Cs₂GeI₆ (#225) by HSE06 => calculated minimum direct energy gap 0.09 eV
Ba₂BiNbO₆ (#87) by HSE06 => calculated minimum direct energy gap 3.28 eV [expt.: Ba2BiNbO6 (double perovskite, R-3): smallest direct gap = 3.24 eV (film, UV-vis transmission and reflection)]
K₂Na₄(O₂)₃ (#187) by HSE06 => calculated minimum direct energy gap 3.55 eV, calculated density 2.53 g/cm3, energy relative to competing phases 19 meV/atom
Mn₃Al₈O₁₈ (#148) by r2SCAN+U => calculated minimum direct energy gap 1.92 eV
HfSeS (#164) by HSE06 => calculated minimum direct energy gap 1.84 eV
K₂Pd₃Se₄ (#70), no spin by r2SCAN+rVV10 => calculated minimum direct energy gap 1.01 eV
monoclinic NO₂ (#14) by HSE06 => calculated minimum direct energy gap 4.34 eV
HfAuAl (F-43m) by r²SCAN => calculated minimum direct energy gap 0.99 eV
Sr2Fe3O6Cl (P21) by r²SCAN => calculated minimum direct energy gap 2.46 eV
Rb₂CoSe₂F (#164) by HSE06 => calculated minimum direct energy gap 1.95 eV
YOCl (#166) by r2SCAN+rVV10 => calculated minimum direct energy gap 5.17 eV
Tl₃SbS₃ (#160) by HSE06 => calculated minimum direct energy gap 2.10 eV
KICl2 (Pnma) by HSE06 => calculated minimum direct energy gap 3.38 eV
GaGeTe3 (R-3) by HSE06 => calculated minimum direct energy gap 0.80 eV
CuCrO₄ (#63) by r2SCAN+U => calculated minimum direct energy gap 0.87 eV
Y₂Se₃ (#70) by HSE06 => calculated minimum direct energy gap 2.19 eV
TbNbO₄ (#141) by HSE06 (remark: 4f levels left out) => calculated minimum direct energy gap 5.79 eV
BaRu₂O₆ (#225) by r²SCAN => calculated minimum direct energy gap 0.28 eV
MgZn2W3O12 (R3m) by PBE => calculated minimum direct energy gap 5.00 eV
Cs₂PdI₆ (#139) by HSE06 => calculated minimum direct energy gap 1.30 eV
La₂MoO₆ (#5) by HSE06 => calculated minimum direct energy gap 5.03 eV, calculated density 5.50 g/cm3 [expt.: La2MoO6 (I-42m): band gap = 3.65 eV (powder, absorption edge from reflection spectrum)]
YCuW₂O₈ (#13) by HSE06 => calculated minimum direct energy gap 2.62 eV, calculated E_g^SOC 2.42 eV, calculated density 7.21 g/cm3, energy relative to competing phases 48 meV/atom
Be2Al2O5 (C2/c) by PBE => calculated minimum direct energy gap 6.05 eV
CuZn2GaTe4 (Pmn21) by HSE06 => calculated minimum direct energy gap 1.82 eV